DFT results

Mn4Fe2SiGe5 in Immm / DFT (r2SCAN) / volume: 15 Å³/atom
AlPd2Ti2Sb in #122 / DFT (r2SCAN) / volume: 19 Å³/atom
Mg3NF3 in #221 / DFT (r2SCAN) / volume: 11 Å³/atom; vs experiment: volume 10.71 Å³/atom (diffraction)
ZnCs2F5 in #123 / hybrid DFT (HSE06) / volume: 22 Å³/atom
Ca3Pd3Pt in Cmcm / DFT (r2SCAN) / volume: 22 Å³/atom
wurtzite HgS in P63mc / r2SCAN+rVV10 / volume: 26 Å³/atom; vs experiment: HgS (F-43m): volume 25.05 Å³/atom (diffraction)
Zn6Au4La in #187 / DFT (r2SCAN) / volume: 18 Å³/atom
InAu5Pd2 in #55 / DFT (r2SCAN) / volume: 17 Å³/atom